r2SCAN run on rhombohedral Ac₂BiTe (R3̄m, #166) finished: mean atomic volume = 39.4 Å3/atom
r2SCAN+rVV10 run on KLi5Se3 (Imm2) finished: mean atomic volume = 20.5 Å3/atom
LDA run on rhombohedral Sr₂NCl (R3̄m, #166) finished: mean atomic volume = 21.6 Å3/atom; vs measured: volume 22.81 Å³/atom (diffraction)
PBE run on hexagonal K₂Ca₃Bi₃ (P6₃/mcm, #193) finished: mean atomic volume = 36.8 Å3/atom
rev-vdW-DF2 run on orthorhombic BN (Fmm2, #42), (010) in-plane biaxial strain of -3% finished: mean atomic volume = 8.4 Å3/atom; vs measured: unstrained BN (F-43m): volume 5.91 Å³/atom (diffraction)
r2SCAN run on 6R-CaSi₂ finished: mean atomic volume = 21.9 Å3/atom; vs measured: CaSi2 (P-3m1): volume 22.25 Å³/atom (diffraction)
r2SCAN run on orthorhombic Lu₂Ni₃B₆ (Cmmm, #65) finished: mean atomic volume = 10.1 Å3/atom; vs measured: volume 10.29 Å³/atom (diffraction)
SevenNet-l3i5 (machine-learned potential) run on tetragonal Ti₂RuCu (P4/mmm, #123) finished: mean atomic volume = 14.8 Å3/atom
PBEsol run on blue gold (AuIn₂) finished: mean atomic volume = 23.4 Å3/atom; vs measured: volume 22.91 Å³/atom (diffraction)
LDA run on hexagonal WSTe (P6₃mc, #186) finished: mean atomic volume = 20.0 Å3/atom
PBE+D3(BJ) run on calcite CaCO3 (R-3c) finished: mean atomic volume = 12.4 Å3/atom; vs measured: volume 12.27 Å³/atom (diffraction)
HSE06+D3 run on orthorhombic InSCl (Pmmn, #59) finished: mean atomic volume = 23.1 Å3/atom
r2SCAN+rVV10 run on Na2Li2SrP2 (R-3m) finished: mean atomic volume = 20.6 Å3/atom
LDA run on L21 ScAg₂In finished: mean atomic volume = 17.9 Å3/atom; vs measured: volume 18.97 Å³/atom (diffraction)
r2SCAN+rVV10 run on tetragonal Rb₂CuRhBr₆ (I4, #79) finished: mean atomic volume = 27.2 Å3/atom
PET-OMAD-S (machine-learned potential) run on cubic ordered Na₀.₅Li₁.₅S (Pn3̄m, #224) finished: mean atomic volume = 17.5 Å3/atom